B8 AlAs, under uniaxial strain of +2% in the [0001] direction, other dimensions fixed
functional: DFT (r2SCAN)
minimum optical phonon frequency ω$_{min}$ at the Γ point (imaginary modes negative): 146.0 1/cm

Mg$_4$IrCu in I422
functional: DFT (r2SCAN)
minimum optical phonon frequency ω$_{min}$ at the Γ point (imaginary modes negative): 87.40 1/cm

ordered SbP$_{0.75}$As$_{1.25}$Al in Cm
functional: DFT (PBEsol)
minimum optical phonon frequency ω$_{min}$ at the Γ point (imaginary modes negative): 18.25 1/cm

LaPtIn3 in I4mm, +2% biaxial strain in the (001) plane
functional: DFT (r2SCAN)
minimum optical phonon frequency ω$_{min}$ at the Γ point (imaginary modes negative): 28.68 1/cm

La$_2$FeZnO$_6$ in R$\bar{3}$, at p = 15 GPa
functional: CHGNet 0.3.0 (machine-learned potential)
minimum optical phonon frequency ω$_{min}$ at the Γ point (imaginary modes negative): 39.70 1/cm

ReSi in P2$_1$3
functional: DFT (r2SCAN)
minimum optical phonon frequency ω$_{min}$ at the Γ point (imaginary modes negative): 132.6 1/cm

Mg$_2$HgGe in Fm$\bar{3}$m
functional: DFT (LDA)
minimum optical phonon frequency ω$_{min}$ at the Γ point (imaginary modes negative): 72.72 1/cm

ordered HfPtZn$_{0.5}$Hg$_{0.5}$ in C2/m
functional: DFT (PBEsol)
minimum optical phonon frequency ω$_{min}$ at the Γ point (imaginary modes negative): 55.44 1/cm

KBeP in P6$_3$/mmc
functional: PET-OMAD-S (machine-learned potential)
minimum optical phonon frequency ω$_{min}$ at the Γ point (imaginary modes negative): 93.18 1/cm
directionally averaged lattice thermal conductivity κ$_L$ at 300 K: 12.69 W m⁻¹ K⁻¹
basal-plane (⊥ c) lattice thermal conductivity at T = 300 K: 17.00 W m⁻¹ K⁻¹
c-axis phonon thermal conductivity κ$_{ph}$ at T = 300 K: 4.058 W m⁻¹ K⁻¹
average lattice thermal conductivity of the isotopically pure crystal at 300 K: 12.77 W m⁻¹ K⁻¹

Cd$_2$HfSnO$_6$ in R3, +3% equibiaxial strain in (0001), other strain components zero
functional: DFT (PBEsol)
minimum optical phonon frequency ω$_{min}$ at the Γ point (imaginary modes negative): 68.16 1/cm
mean clamped-ion dielectric constant: 5.253
orientationally averaged refractive index in the long-wavelength limit: 2.292
linear birefringence (e-ray index minus o-ray index): -0.086

In2AlP2As in I-4m2, +1.6% biaxial strain in the (001) plane, other dimensions held
functional: DFT (PBEsol)
minimum optical phonon frequency ω$_{min}$ at the Γ point (imaginary modes negative): 59.92 1/cm

beta-Si$_3$N$_4$, uniaxially strained by -1% along [0001]
functional: DFT (r2SCAN)
minimum optical phonon frequency ω$_{min}$ at the Γ point (imaginary modes negative): 186.9 1/cm
directionally averaged lattice thermal conductivity κ$_L$ at 300 K: 196.4 W m⁻¹ K⁻¹
basal-plane (⊥ c) lattice thermal conductivity at T = 300 K: 134.1 W m⁻¹ K⁻¹
c-axis phonon thermal conductivity κ$_{ph}$ at T = 300 K: 321.2 W m⁻¹ K⁻¹
average lattice thermal conductivity of the isotopically pure crystal at 300 K: 206.8 W m⁻¹ K⁻¹
expt.: unstrained Si3N4 (P63/m): thermal conductivity 69 W/(m K) (in the basal plane, 300 K); unstrained Si3N4 (β, P63/m): thermal conductivity 0.3 W/(cm K) (ceramic, 298 K, hot-pressed), thermal conductivity 180 W/(m K) (along c, from thermal diffusivity)

ordered Mg$_{0.5}$Cd$_{0.5}$SiP$_2$ in I$\bar{4}$
functional: DFT (r2SCAN)
minimum optical phonon frequency ω$_{min}$ at the Γ point (imaginary modes negative): 92.03 1/cm

LaYCo in Immm, uniaxially strained by -0.8% along [100]
functional: PET-OMat-S (machine-learned potential)
minimum optical phonon frequency ω$_{min}$ at the Γ point (imaginary modes negative): 38.78 1/cm

NiSe in R$\bar{3}$m, with the lattice vectors of NiTe
functional: r2SCAN+rVV10
minimum optical phonon frequency ω$_{min}$ at the Γ point (imaginary modes negative): 89.28 1/cm

InAu2Bi in Pm, at 2 GPa
functional: MACE-MPA-0 (machine-learned potential)
remark: doubtful: it relaxed to a cell whose proportions differ from the given one's by over 8%
minimum optical phonon frequency ω$_{min}$ at the Γ point (imaginary modes negative): 30.24 1/cm

Pd4Cu3Ga in I4/mmm
functional: PET-MAD-S 1.6 (machine-learned potential)
minimum optical phonon frequency ω$_{min}$ at the Γ point (imaginary modes negative): 95.02 1/cm

Fe2Si in P-3m1, +0.5% biaxial strain in the (0001) plane
functional: SevenNet-l3i5 (machine-learned potential)
minimum optical phonon frequency ω$_{min}$ at the Γ point (imaginary modes negative): 149.5 1/cm

Ga$_2$InAsSb$_2$ in Imm2, uniaxially strained by +4.5% along [001]
functional: N12
minimum optical phonon frequency ω$_{min}$ at the Γ point (imaginary modes negative): 49.48 1/cm

ordered Cs$_{0.5}$Rb$_{0.5}$BiS$_2$ in C2, [100]–[010] shear strain: +3.6%
functional: DFT (PBEsol)
minimum optical phonon frequency ω$_{min}$ at the Γ point (imaginary modes negative): 33.77 1/cm

ScRuCo$_2$C in P4/mmm
functional: DFT (r2SCAN)
minimum optical phonon frequency ω$_{min}$ at the Γ point (imaginary modes negative): 158.4 1/cm

Pb$_3$MgS$_2$Se$_2$ in R$\bar{3}$m
functional: DFT (r2SCAN)
minimum optical phonon frequency ω$_{min}$ at the Γ point (imaginary modes negative): 37.49 1/cm

MgCd3S4 in P3m1
functional: hybrid DFT (HSE06)
minimum optical phonon frequency ω$_{min}$ at the Γ point (imaginary modes negative): 37.55 1/cm

NiAs-type CrS, with the lattice vectors of NbS
functional: DFT (PBEsol)
minimum optical phonon frequency ω$_{min}$ at the Γ point (imaginary modes negative): 148.1 1/cm